DFT results

the rhombohedral Y2Ni3Ir (20-25) surface (space group R-3m) (without spin polarization) was studied in DFT (PBEsol), where its surface energy equals 1.89 J/m2.
tetragonal PrNi2Sn2 (space group I4/mmm) was studied in r2SCAN meta-GGA, where its density equals 8.07 g/cm³, its energy above competing phases equals 45 meV/atom and its states at Fermi level equals 0.68 per eV per atom.
a-Si–Ba–B–Al–O–N (21.8 at.% Si, 6.9 at.% Ba, 5.7 at.% B, 3.8 at.% Al, 55.6 at.% O and 6.2 at.% N) was studied in r2SCAN meta-GGA (remark: a learned potential made the glass), where its static dielectric constant equals 6.899.
double perovskite Sr2GdSbO6 was studied in r2SCAN meta-GGA, where its energy above hull equals 0.0 meV/atom, its cohesive energy equals 5.61 eV/atom, its density equals 6.37 g/cm³ and its formation energy with spin-orbit coupling equals -2.890 eV/atom. Experiment gives Sr2GdSbO6 (tetragonal) a density of 6.42 g/cm³.
O on N's site in Zn2VN3 (space group Cmc21) (site 8b at 0.15 0.18 0.39) was studied in r²SCAN with HSE06 band edges (remark: further charges may be stable), where its emission width at 300 K (hole capture at charge 0) equals 0.38 eV.
monoclinic C8H4Cl2S8 (space group C2/m) was studied in r²SCAN+rVV10, where its mean Bader basin volume (C) equals 9.8 Å³, its mean Bader basin volume (H) equals 5.2 Å³, its mean Bader basin volume (S) equals 21.3 Å³ and its mean Bader basin volume (Cl) equals 31.4 Å³.
Within r²SCAN+U, monoclinic Cs5U2F12 (space group C2/m) is found to have a magnetisation of 0.14 T and a spin polarisation at Fermi level of 100 %.
cubic AlCr4Te8 (space group F-43m) was studied in r²SCAN+rVV10, where its elastic constant (C11) equals 63.5 GPa, its elastic constant (C12) equals 33.8 GPa and its elastic constant (C44) equals 15.3 GPa.
Within DFT (PBEsol), hexagonal NaAcSbH (space group P-6m2) (-1% [0001] uniaxial strain) is found to have a lowest optical phonon at the zone centre (negative if imaginary) of 70.68 cm⁻¹.
CoSn3 (space group I41/acd) was studied in r2SCAN meta-GGA, where its shear modulus equals 47 GPa and its Young's modulus equals 109 GPa. Experimentally, CoSn3 (phase not stated) has a Young's modulus of 98.5 GPa.
Within r²SCAN+rVV10, Ti2AlN(0001) [P63/mmc] on ZnSnO3(11-20) [R3c] (remark: this method failed a lab check: work of separation) is found to have a work of separation of 5.24 J/m².
Within r2SCAN meta-GGA, tetragonal AcNbO4 (space group I41/a) is found to have a mean Bader basin volume (Ac) of 20.7 Å³, a mean Bader basin volume (Nb) of 10.6 Å³ and a mean Bader basin volume (O) of 15.1 Å³.
Within r2SCAN meta-GGA, trigonal lithium vanadium disulfide (LiVS2) (space group P-3m1) is found to have a volume of 15.8 Å³/atom. In the lab, it shows a volume of 15.19 Å³/atom (diffraction).
Within r²SCAN+rVV10, C22H24CoN4O8 (space group P-1) is found to have a field gradient Vzz (Co) of 11.5 ×10²¹ V/m², a field gradient's asymmetry (Co) of 0.26, a quadrupole coupling size (Co) of 117 MHz and a highest NQR line (Co) of 24.9 MHz.
Within r2SCAN meta-GGA, Zr2AgAl (space group I4/mmm) is found to have a resistivity times mean free path along worst axis of 17.0 ×10⁻¹⁶ Ω m².
Sc on Sb's site in Sr2ScSbO6 (space group P21/c) was studied in r²SCAN with HSE06 band edges (remark: further charges may be stable), where its zero phonon line (electron capture at charge -1) equals 4.45 eV, its relaxation energy (electron capture at charge -1) equals 1.01 eV, its mean phonon energy (electron capture at charge -1) equals 59 meV, its lower bound on the Huang Rhys factor (electron capture at charge -1) equals 17.2, its classical barrier to nonradiative capture (electron capture at charge -1) equals 2.95 eV and its emission peak if radiative (electron capture at charge -1) equals 3.44 eV.
Within r2SCAN meta-GGA, monoclinic La2WO6 (space group C2/c) is found to have a distance to the next valence band of 0.22 eV.
MnCo2Ge (space group Fm-3m) (+2% biaxial strain in the (111) plane) was studied in r2SCAN meta-GGA, where its volume equals 11.8 Å³/atom.
Within r2SCAN meta-GGA, V5CoPt4 (space group P4/mmm) is found to have a log moment slope with log volume of 5.00 and a hydrostatic bulk modulus of 209 GPa.
monoclinic Zr2O(AsO4)2 (space group C2/m) was studied in r2SCAN meta-GGA, where its elastic constant (C44) equals 20.3 GPa, its elastic constant (C55) equals 49.8 GPa, its elastic constant (C66) equals 28.5 GPa, its elastic constant (C15) equals -16.4 GPa, its elastic constant (C25) equals 9.8 GPa and its elastic constant (C35) equals -31.9 GPa.
Ca3Ti2O7 (space group Cmc21) was studied in r2SCAN meta-GGA, where its bulk over shear modulus equals 1.99, its longitudinal sound speed equals 8.27 km/s, its transverse sound speed equals 4.54 km/s, its mean sound speed equals 5.06 km/s, its Debye temperature equals 660 K and its minimum lattice thermal conductivity equals 1.9 W/(m K).
Within HISS, a neutral hafnium-site vacancy (VHf) in tetragonal HfSiC2 (space group P-4m2) (32-atom simulation cell) is found to have a calculated widest gap near the Fermi level of 1.585 eV and a calculated gap between filled and empty levels of 1.585 eV.
CoPt4 (space group I4/m) was studied in DFT (PBEsol), where its formation energy equals -0.03 eV/atom.
trigonal KMgCoCl6 (space group P312) was studied in r²SCAN+U+rVV10, where its quadrupole coupling size (Mg) equals 1.88 MHz, its highest NQR line (Mg) equals 0.563 MHz, its field gradient Vzz (Co) equals 0.54 ×10²¹ V/m², its field gradient's asymmetry (Co) equals 0.04, its quadrupole coupling size (Co) equals 5.53 MHz and its highest NQR line (Co) equals 1.18 MHz.
Within r2SCAN meta-GGA, Sc3Co2 (space group C2/m) is found to have a Neel temperature of 270 K, a mean field temperature of 413 K, a Curie Weiss temperature of 301 K and a slowest magnon speed of 13 km/s.
rhombohedral MgKCl3 (space group R-3) was studied in HSE06+BSE, where its binding energy of the lowest direct exciton equals 1.057 eV, its energy of the lowest bright exciton equals 5.689 eV and its refractive index at 589 nm with excitons equals 1.722.
MnSi6 (space group Cmcm) was studied in TM, where its density of states within about 0.4 eV of the Fermi level equals 0.384 states/eV per atom.
Within AM05, V2Co3Al (space group P4/mmm) is found to have a magnetic moment of 0.63 μB/atom.
tetragonal Sc3In2Ga (space group P4/mmm) was studied in HSE06 hybrid DFT, where its volume equals 21.1 Å³/atom.
Within r²SCAN+rVV10, trigonal Rb3CaHg2Cl9 (space group P-3m1) is found to have a mean Bader charge (Rb) of 0.90 e, a mean Bader charge (Ca) of 1.57 e, a mean Bader charge (Hg) of 0.98 e and a mean Bader charge (Cl) of -0.69 e.
tetragonal Mg2Rh5ZnP2 (space group P4/mbm) was studied in r2SCAN meta-GGA, where its unscreened plasma energy of free electrons equals 3.42 eV, its least unscreened plasma energy over polarisations equals 2.15 eV, its lowest plasmon equals 19.58 eV, its plasmonic quality −ε1/ε2 at 633 nm equals 0.19, its sunlight absorbed by an opaque piece equals 43 % and its daylight through a 10 nm film equals 31 %.
NiWP2 (space group P63/mmc) was studied in DFT-LDA, where its volume equals 13.0 Å³/atom.